DFT results

Task: estimate the DFT (r2SCAN) result for PuY3Li4Se8 (space group R-3m).
Answer: theoretical bandgap energy 0.9 eV

Q: What does DFT (r2SCAN) give for PtRh6V (space group P4/mmm)?
A: The reflectivity (450 nm) is 76 %, the reflectivity (550 nm) is 79 %, the reflectivity (633 nm) is 79 % and the reflectivity (650 nm) is 79 %.

Task: estimate the HSE06+D3(BJ) result for C12H4I4Se2S4 (space group P-1).
Answer: theoretical min. direct gap 0.275 eV

Task: estimate the DFT (r2SCAN) result for SnNi2Ti2 (space group P4/mbm).
Answer: interband ε2 at 0.5 eV 27, interband ε2 at 0.75 eV 48, interband ε2 at 1 eV 42, interband ε2 at 1.25 eV 29, interband ε2 at 1.5 eV 31 and interband ε2 at 2 eV 30

Q: What does DFT (r2SCAN) give for Au3LaSi (space group I4mm)?
A: The bandgap calculated with spin–orbit coupling (SOC) is 0.00 eV.

Task: estimate the DFT (r2SCAN) result for CuLaSrS3 (space group Pnma).
Answer: average Bader charge of Sr 1.53 e, average Bader charge of La 1.91 e, average Bader charge of Cu 0.41 e and average Bader charge of S -1.28 e

Q: What does r2SCAN0 give for fluorite-type CoSi2 (space group Fm-3m)?
A: The volume per atom is 12 Å³/atom.
As measured, it has a volume of 12.87 Å³/atom (diffraction).

Task: estimate the r2SCAN+rVV10 result for a sulfur-for-phosphorus substitution (S_P) in Fe2SrP4 (space group I4/mmm) (site fraction 1/16).
Answer: N(E) within ~0.4 eV of EF 0.519 states/eV per atom

Task: estimate the r2SCAN+rVV10 result for C10H8O2 (space group P21).
Answer: formation energy per atom -0.2 eV atom⁻¹

Task: estimate the r2SCAN+U result for In2CoGeO6 (space group R3).
Answer: average on-site force constant of Co 168 N/m, average on-site force constant of In 272 N/m, average on-site force constant of Ge 383 N/m and average on-site force constant of O 214 N/m

Task: estimate the hybrid DFT (HSE06) result for C3H7N5O6 (space group P-1).
Answer: theoretical bandgap energy 4.4 eV

Task: estimate the r2SCAN+rVV10 result for 1L ZrNCl in contact with Hf(0001) (remark: the sheet didn't stay whole).
Answer: energy per unit area to separate the interface into unrelaxed slabs 1.12 J m⁻², interfacial spacing 2.53 Å, contact work function 4.57 eV and sheet-induced vacuum level shift -0.160 eV